First-principles data

baddeleyite TiO₂, biaxial ε∥ = +1.5%, (001) plane / DFT-PBEsol / computed direct band gap 2.280 eV; vs observed: unstrained TiO2 (anatase, I41/amd): smallest direct gap 3.5 eV
rhombohedral In₂BaO₄ [R3̄m] / mTASK / computed direct band gap 2.868 eV; vs observed: In2BaO4 (monoclinic, P21/c): band gap 2.8 eV (powder, diffuse reflectance)
coesite (SiO2) [C2/c], +1.6% biaxial strain in the (010) plane, other dimensions held / GW (G₀W₀@r²SCAN) / computed direct band gap 8.892 eV; vs observed: unstrained SiO2 (P42/mnm): optical gap 8.75 eV (single crystal, 290 K, optical absorption threshold)
Cs2KInBr4 [P2/m], at 6 GPa / DFT-HSE06 / computed direct band gap 3.244 eV
orthorhombic HfCdO₃ [Cmcm] / DFT-HSE06 / computed direct band gap 4.234 eV
Pb4Nb2O9 [P63/m], on the lattice of Ba4Nb2O9 / DFT-r2SCAN / computed direct band gap 2.949 eV
zinc-blende CdS [F4̄3m], biaxial ε∥ = +3%, (111) plane / DD-PBE0 / computed direct band gap 1.844 eV; vs observed: unstrained CdS (sphalerite, F-43m): band gap 2.42 eV (298 K)
monoclinic Zn₂MgCl₆ [C2/m], using the MgCd₂Cl₆ cell parameters / RS-DDH / computed direct band gap 6.791 eV
rhombohedral ordered AlP₀.₅Sb₀.₅ [R3m] / DFT (LDA) / computed direct band gap 0.476 eV
monoclinic ordered Cs₀.₅Rb₀.₅GeF₃ [Pm] / GW (G₀W₀@r²SCAN) / computed direct band gap 6.424 eV
B20 RuGe [P213], -0.5% uniaxial strain along [110] / MS2 / computed direct band gap 0.313 eV; vs observed: unstrained RuGe (B20 cubic, P213): band gap 0.15 eV (ceramic, electrical resistivity)
rhombohedral InNaLi₂Cl₆ [R3] / DFT-HSE06 / computed direct band gap 5.182 eV
orthorhombic Ga₂MgO₄ [Cmcm], using the MgAl₂O₄ cell parameters / r²SCAN0 / computed direct band gap 7.535 eV
(1 0 0) triclinic ScSeS surface [P1̄], 7.4 Å thick film / HSE12 / computed direct band gap 1.752 eV
tetragonal ordered Mg₀.₅Cd₀.₅S [I4̄2d] / DFT-HSE06 / computed direct band gap 3.249 eV
Sn2PtS3Se3 [P3m1], at 2 GPa / BEEF-vdW / computed direct band gap 0.840 eV